Computed values

BaAg2Zn2 (I4/mmm) was studied in DFT-r2SCAN, where its volume equals 23.1 Å3/atom.

Fe₅Ni₇ (C2/m, monoclinic) was studied in DFT-r2SCAN, where its volume equals 11.1 Å3/atom.

Within DFT-r2SCAN, HfMnRuPt (F-43m, cubic) is found to have a volume of 16.0 Å3/atom.

Within DFT-r2SCAN, YNiB₄ (I4/mmm, tetragonal) is found to have a volume of 10.0 Å3/atom.

Within MS-PBEl, TaTi3P2 (I4mm) is found to have a volume of 14.8 Å3/atom.

Within r2SCAN+rVV10, K₃AgZr₂Se₆ (C2/m, monoclinic) is found to have a volume of 26.3 Å3/atom.

Within DFT-HSE06, Si₄As₇N (R3, rhombohedral) is found to have a volume of 16.7 Å3/atom.

ZrNi₂Si₂ (I4/mmm, tetragonal) was studied in DFT-PBEsol, where its volume equals 13.4 Å3/atom. When ZrNi2Si2 (I4/mmm) is measured, the volume is 13.61 Å³/atom (diffraction).